DFT results

Formula	Space group	System	Method	Calculated band gap [eV]	experiment
zirconium pyroarsenate	P2_1/c	-	DD-r²SCANH with spin-orbit coupling	8.27	-
cubic zinc selenide	-	-	GGA-PBEsol	1.23	band gap = 2.67 eV (300 K, direct)
sodium bismuth titanate	P4mm	-	HSE	3.83	Na0.5Bi0.5TiO3 (alloy, R3c): optical gap = 3.03 eV (ceramic, direct-gap Tauc plot, UV-visible Tauc plot)
BaCsI3	Pnma	[001] axis strained uniaxially by -1.5%	GGA-PBEsol	3.60	-
metatelluric acid	P2_1/c	-	r²SCAN+rVV10	2.73	-
lanthanum monosilicide	Cmcm	lattice parameters set to YbSi values	r²SCAN	0.00	unstrained LaSi (Pnma): band gap = 0 eV (metallic, no gap)
F9Pb3Tl	R-3	-	r²SCAN+rVV10	3.13	-
AgCa	Cmcm	-	r²SCAN	0.00	-
Sr2ZnN2	I4/mmm	at 10 GPa	HSE06@PBE	1.67	-
Li2BeGeS4	I-4	-	r²SCAN	3.12	-
barium tellurite	R3m	-	G0W0 with spin-orbit coupling	3.32	BaTeO3 (P21/m): optical gap = 3.8 eV (from a Tauc plot for direct transitions, at an unstated temperature, by diffuse reflectance, on a powder)
Ba2CdO7Si2	P-42_1m	-	r²SCAN	3.94	-
In2Pd4S	P4/mmm	-	r²SCAN	0.00	-
Cl7Mn2Mo	P1	-	r²SCAN+rVV10	2.11	-
AgAsO4Zn	I-4	-	HSE	2.99	-
AlN2Nb	P3m1	-	TPSS	0.00	-
sodium tantalum chloride	P312	-	HSE	4.03	-
PdPt2In6	P-3m1	-	r²SCAN	0.00	-
Cd3SeTe2	P3m1	(11-20) facet, slab thickness = 9.2 Å	PBE0@PBE	2.65	-
LiPS3	C2/m	[010] axis strained uniaxially by +2%	revPBE+D3	1.77	-
Cs2O7Tl2V2	P3m1	-	HSE	4.40	-
CaBe2Sb2	P-3m1	-	GGA-PBEsol	0.18	-
HgSeS2	P-421m	-	HSE	1.60	-
elpasolite-type AgCs2F6In	-	-	HSE06@PBE	4.07	-